rhombohedral lanthanum aluminate, diffusion of interstitial fluorine, q=+1
functional: CCSD(T) embedded in RPA+
remark: r2SCAN's barrier changed by +0.34 eV from the smaller supercell to the larger, so it may not be converged in the cell's size; At the highest saddle the closed shell isn't the lowest electronic state; r2SCAN's value in the smaller cell, where this and the later corrections are taken, differs from the larger cell's by 0.42 eV; In earlier runs, with structures that HSE06 relaxed itself, its barrier was 2.61 eV, so r2SCAN's may not suit this or the later methods; The program warned of gap_may_close; A doubles amplitude reaches 0.17, so one determinant may be a poor start; this method missed its lab check
E_mig (within the (0 0 1) plane): 2.88 eV

Al2CCuTi3 (No. 227)
functional: r2SCAN meta-GGA
shear modulus: 120 GPa
Young's modulus: 287 GPa
Poisson ratio: 0.20
density: 4.78 g/cm3
bulk modulus of elasticity: 158 GPa
A^U: 0.03

ordered inverse spinel magnesium gallate (No. 91), nitrogen at the oxygen position
functional: r2SCAN, against HSE06's band edges
donor ionization energy ΔED from the conduction band edge: 3.47 eV
acceptor ionization energy: 2.54 eV
deepest-level depth for N: 2.21 eV

Co12Mg2P7 (No. 174)
functional: r2SCAN meta-GGA
average volume per atom: 11.2 A^3/atom
observed: volume 11.74 Å³/atom (diffraction)

AsLaO3 (No. 11), T = 300 K
functional: r2SCAN meta-GGA
frequency below which phonons contribute 50% of κL: 71 cm-1
frequency below which phonons contribute 90% of κL: 417 cm-1

cubic Al(111)/hexagonal SrPd5(0001) junction
functional: r2SCAN+rVV10
ideal work of separation: 4.24 J/m²
shortest interatomic distance across the interface: 2.48 Å
contact potential difference Φ(Al) − Φ(SrPd5): -0.983 eV

BaCaMg2Ge2 (P-3m1)
functional: HSE06 hybrid DFT
calculated band gap Eg: 0.00 eV

SrAgInF6 (P42nm)
functional: r2SCAN meta-GGA
effective mass of electrons: 0.55 m_e

LiSe2Y (No. 166)
functional: r2SCAN meta-GGA
Vzz(Li): 0.013 ×10²¹ V/m²
Li quadrupolar asymmetry parameter ηQ: 0.00
absolute value of the nuclear quadrupole coupling constant of lithium: 0.013 MHz
maximum lithium nuclear quadrupole resonance (NQR) frequency: 0.006 MHz
Vzz(Y): 0.43 ×10²¹ V/m²
Y quadrupolar asymmetry parameter ηQ: 0.00

AlGaK2Se4 (No. 5), C2-type order, 33% pairs of dissimilar atoms
functional: HSE12s
calculated band gap Eg: 3.62 eV

Mg13Ag3 (P-6m2)
functional: r2SCAN meta-GGA
E_f: -0.07 eV per atom

Ca7Mn6O24SrTi2 (No. 38)
functional: r2SCAN+U
energy above the convex hull: 23 meV atom⁻¹
density: 4.60 g/cm3

Li3Mg6N20NaW10 (No. 25)
functional: r2SCAN meta-GGA
shear modulus: 152 GPa
Young's modulus: 375 GPa

tilasite (AsCaFMgO4), holes
functional: HSE06 + spin-orbit coupling
remark: The holes are so heavy that they may hop rather than move in bands, which the calculation assumes
thermopower at 900 K for a doping level of 1e+18 cm⁻³: 890 uV/K
thermopower at 900 K for a doping level of 1e+19 cm⁻³: 692 uV/K
thermopower at 900 K for a doping level of 1e+20 cm⁻³: 494 uV/K
thermopower at 900 K for a doping level of 1e+21 cm⁻³: 297 uV/K

Fr4MnSb2Cl12 (R-3m)
functional: HSE06 hybrid DFT
magnitude of the largest Mn magnetic moment within atomic spheres: 4.47 μ_B

rubidium dimolybdate (Rb2Mo2O7) (No. 40)
functional: r2SCAN meta-GGA
bulk elastic modulus: 28 GPa